{"formula": "AlBO3", "sg": "Cmcm", "xc": "DD-RSH-CAM", "calculated energy gap [eV]": 8.99}
{"formula": "tetragonal SmCoGe", "sg": "P4/nmm, No. 129", "xc": "PET-OMat-S (machine-learned potential)", "volume per atom [Å³ per atom]": 19.3}
{"formula": "MgCoRhGe", "sg": "F-43m", "xc": "r²SCAN", "single-crystal elastic constant C11 [GPa]": 219, "single-crystal elastic constant C12 [GPa]": 113, "single-crystal elastic constant C44 [GPa]": 85.7}
{"formula": "monoclinic Cu2AlBr6", "sg": "C2/m, No. 12", "xc": "r²SCAN+U+rVV10", "ΔHf [eV/atom]": -0.79}
{"formula": "LiYCu4", "sg": "F-43m", "xc": "HSE", "density of states within about 0.2 eV of the Fermi energy [states/eV per atom]": 0.560}
{"formula": "tetragonal Y2RhAu", "sg": "P4/mmm, No. 123", "xc": "r²SCAN", "ρλ along the worst axis [×10⁻¹⁶ Ω m²]": 9.85}
{"formula": "rhombohedral LiTaF6 (lithium hexafluorotantalate)", "sg": "R-3, No. 148", "xc": "r²SCAN", "cohesive energy including spin-orbit coupling [eV/atom]": 5.29}
{"formula": "Sr2Au12Zn5", "sg": "R-3m", "xc": "r²SCAN", "mean imaginary part of the interband dielectric function from 800 to 2500 nm": 52}
{"formula": "rhombohedral HfPt2Se6", "sg": "R-3, No. 148", "xc": "vdW-DF3-opt2", "calculated smallest direct gap [eV]": 0.886}
{"formula": "CuAu-ordered Ga0.5Al0.5N", "sg": "P-4m2, No. 115", "case": "temperature: 300, grain: 20", "xc": "r²SCAN", "phonon thermal conductivity along the c axis at room temperature from r2SCAN Boltzmann transport calculations [W/m-K]": 118.57}
{"formula": "hexagonal ordered Ge0.5Si0.5C", "sg": "P-6m2, No. 187", "case": "uniaxial [1-100] strain of +1%", "xc": "PBEsol+D3", "calculated energy gap [eV]": 1.58}
{"formula": "rhombohedral Rb4CdBr6", "sg": "R-3c, No. 167", "xc": "r²SCAN+rVV10", "conduction-band effective mass [m₀]": 0.46}
{"formula": "orthorhombic K2CdAu4S4", "sg": "Ibam, No. 72", "xc": "r²SCAN shifted to the HSE06 gap", "direct absorption edge (α = 1 μm⁻¹) [eV]": 3.44, "calculated optical absorption onset relative to Eg [eV]": 0.60, "direct absorption edge (α = 10 μm⁻¹) [eV]": 3.67, "direct contribution to the absorption coefficient at 589 nm [per μm]": 0.00, "theoretical maximum power conversion efficiency of a 0.5 μm thick solar cell from direct absorption [%]": 1.5}
{"formula": "PbCd12Zn3Se16", "sg": "I-43m", "xc": "HSE", "calculated energy gap [eV]": 1.45}
{"formula": "cubic pyrochlore Ca2Ta2O7(100)/cubic RbCl(100)", "xc": "r²SCAN+rVV10", "work per unit area to separate the interface into two free surfaces [J/m²]": 0.49, "minimum distance across the interface d_min [Å]": 2.50, "potential step due to the interface dipole [eV]": 0.20}
{"formula": "monoclinic Ti3TaMn", "sg": "C2/m, No. 12", "xc": "r²SCAN", "bare plasma frequency ωpl [eV]": 3.23, "Fermi velocity vF (rms) [×10⁵ m/s]": 2.54, "ρλ [×10⁻¹⁶ Ω m²]": 13.1, "ħω_p,min [eV]": 2.56, "largest principal plasma frequency [eV]": 4.23, "ρ0λ along the best axis [×10⁻¹⁶ Ω m²]": 8.00}
{"formula": "triclinic LiEuP3O9", "sg": "P-1, No. 2", "xc": "r²SCAN", "net magnetization [μB per atom]": 0.50}
{"formula": "cubic La6Mg23Se", "sg": "Fm-3m, No. 225", "xc": "r²SCAN", "interband contribution to ε2 at 3 eV": 9.6, "interband contribution to ε2 at 5 eV": 3.1}
{"formula": "Zn2HgAsI3", "sg": "Pm", "case": "+1.6% biaxial strain in the (010) plane", "xc": "AM05", "calculated energy gap [eV]": 0.76}
{"formula": "Ti3TaCo4", "sg": "R-3m", "xc": "r²SCAN", "small-sphere absorption in water over the 400–700 nm range [μm²/μm³]": 8.1, "small-sphere absorption in water over the 700–1350 nm range [μm²/μm³]": 6.5}
{"formula": "hexagonal Li2Ca2Si2O7", "sg": "P6122, No. 178", "xc": "r²SCAN", "minimum Si–O interatomic distance [Å]": 1.62, "minimum Li–O interatomic distance [Å]": 1.87, "minimum Ca–O interatomic distance [Å]": 2.31}
{"formula": "HgCd4Te5", "sg": "I-4", "xc": "G0W0 with spin-orbit coupling", "calculated energy gap [eV]": 1.12, "measured": "HgCd4Te5 (alloy, F-43m): band gap = 1.05 eV (300 K, optical transmission)"}
{"formula": "rhombohedral Ca3Zr3WN8", "sg": "R-3m, No. 166", "xc": "r²SCAN", "electron eff. mass (ab plane) [m₀]": 0.35, "electron effective mass along [001] [m₀]": 0.49}
{"formula": "orthorhombic Sc12Co5Ga", "sg": "Immm, No. 71", "xc": "r²SCAN", "3d-projected local density of states at the Fermi level per eV per scandium atom": 0.48, "3d-projected local density of states at the Fermi level per eV per cobalt atom": 0.40, "4s-projected local density of states at the Fermi level per eV per gallium atom": 0.011, "4p-projected local density of states at the Fermi level per eV per gallium atom": 0.35}
{"formula": "epsilon-Cu3Sn(001) surface", "sg": "Pmmn, No. 59", "case": "outermost layer Sn, subsurface Cu", "xc": "r²SCAN", "out-of-plane displacement of outer tin atoms (positive away from the slab centre) [Å]": 0.10}
{"formula": "hexagonal Y4SnC2S", "sg": "P-6m2, No. 187", "xc": "r²SCAN", "4d-projected local density of states at the Fermi level per eV per yttrium atom": 0.21, "5s-projected local density of states at the Fermi level per eV per tin atom": 0.026, "5p-projected local density of states at the Fermi level per eV per tin atom": 0.35, "2p-projected local density of states at the Fermi level per eV per carbon atom": 0.014, "3p-projected local density of states at the Fermi level per eV per sulfur atom": 0.010}
{"formula": "K-form P4N4Cl8", "xc": "r²SCAN+rVV10", "energy above the convex hull [meV per atom]": 6, "cohesive energy per atom [eV/atom]": 3.52, "mass per unit volume [g/cc]": 2.30, "measured": "density = 2.18 g/cm³ (pycnometry)"}
{"formula": "tetragonal ordered Cs0.25Na0.75Li3GeO4", "sg": "I4/m, No. 87", "xc": "r²SCAN", "specific heat at constant volume at 298 K [J/g·K]": 0.808}
{"formula": "orthorhombic LaYGa2O6", "sg": "Pmc21, No. 26", "case": "calculated at 300 K", "xc": "r²SCAN", "cubic-to-harmonic force ratio in percent at classical thermal displacements": 14, "Γ_4ph as a percentage of Γ_total for heat-carrying phonons": 4, "percentage of κ_lat carried by phonon coherences": 12}
{"formula": "orthorhombic BaAgP3O9", "sg": "P212121, No. 19", "case": "Ba self-interstitial", "xc": "r²SCAN with HSE06 band edges", "remark": "further charges may be stable", "ZPL energy for hole capture by the +1 charge state [eV]": 3.20, "Franck-Condon shift dFC for capture of a hole by a center of charge +1 [eV]": 1.16, "mean energy of the phonons coupled to hole capture by a centre of charge +1 [meV]": 53, "Eem (radiative h⁺ capture, initial charge +1) [eV]": 2.04, "emission linewidth at room temperature for hole capture by the +1 charge state [eV]": 0.66}
{"formula": "orthorhombic MgZn5", "sg": "Cmmm, No. 65", "xc": "r²SCAN", "3d-projected local density of states at the Fermi level per eV per zinc atom": 0.007}
{"formula": "rhombohedral Rb3Mn2I8", "sg": "R-3m, No. 166", "xc": "r²SCAN+U+rVV10", "minimum Mn–I interatomic distance [Å]": 2.64, "minimum Rb–I interatomic distance [Å]": 3.49}